First-principles data

A15 V3Sb was studied in DFT-PBE (remark: without LO-TO splitting), where its highest zone-center phonon equals 265 cm⁻¹.
Within optB88-vdW, LaCu2 (P6/mmm) (at 5 GPa) (remark: without LO-TO splitting) is found to have a highest zone-center phonon of 210 cm⁻¹.
zinc-blende AlAs (F-43m) (+1.5% uniaxial strain along [001]) was studied in DFT-PBE (remark: without LO-TO splitting), where its highest zone-center phonon equals 346 cm⁻¹. In experiments on unstrained AlAs (zinc blende, F-43m), the highest zone-centre phonon is 363 cm⁻¹ (Raman).
α-boron oxide (P3_121) was studied in DFT (r2SCAN) (remark: without LO-TO splitting), where its highest zone-center phonon equals 1481 cm⁻¹.
Within PET-OMAD-S (machine-learned potential), calcite-type zinc carbonate (at 10 GPa) (remark: without LO-TO splitting) is found to have a highest zone-center phonon of 1437 cm⁻¹. Measurements on ZnCO3 (R-3c) at ambient pressure find a highest zone-centre phonon of 1408 cm⁻¹ (powder, Raman).
IrAgCu2 (P3m1) was studied in DFT (r2SCAN) (remark: without LO-TO splitting), where its highest zone-center phonon equals 240 cm⁻¹.
Within DFT-PBEsol, hcp Pb (P63/mmc) (remark: without LO-TO splitting) is found to have a highest zone-center phonon of 67 cm⁻¹.
ilmenite-type cadmium metagermanate was studied in DFT-PBEsol (remark: without LO-TO splitting), where its highest zone-center phonon equals 671 cm⁻¹.
Within DFT-PBEsol, InGaN2 (R3m) (remark: without LO-TO splitting) is found to have a highest zone-center phonon of 647 cm⁻¹.
beta-mercury sulfide (at 2 GPa) was studied in DFT-PBEsol (remark: without LO-TO splitting), where its highest zone-center phonon equals 185 cm⁻¹. Experimentally, HgS (F-43m) has a highest zone-centre phonon of 177 cm⁻¹ (film, optical spectra).
SnGe4Si (P3m1) was studied in DFT-PBE (remark: without LO-TO splitting), where its highest zone-center phonon equals 366 cm⁻¹.
L12 PtCu3 (-0.75% biaxial strain in the (111) plane) was studied in DFT-PBEsol (remark: without LO-TO splitting), where its highest zone-center phonon equals 247 cm⁻¹.
Within DFT-PBEsol, B1 niobium carbide (remark: without LO-TO splitting) is found to have a highest zone-center phonon of 544 cm⁻¹. In experiments on NbC (Fm-3m), the zone-centre TO phonon is 17 THz, or 567 cm⁻¹ (zone-centre optical mode, TO and LO not distinguished).
RhAl3 (Pm-3m) was studied in DFT-PBE (remark: without LO-TO splitting), where its highest zone-center phonon equals 355 cm⁻¹.
RbBF4 (I41/amd) was studied in DFT (r2SCAN) (remark: without LO-TO splitting), where its highest zone-center phonon equals 1097 cm⁻¹.
LiRaLaCl6 (P3) was studied in r²SCAN+rVV10 (remark: without LO-TO splitting), where its highest zone-center phonon equals 238 cm⁻¹.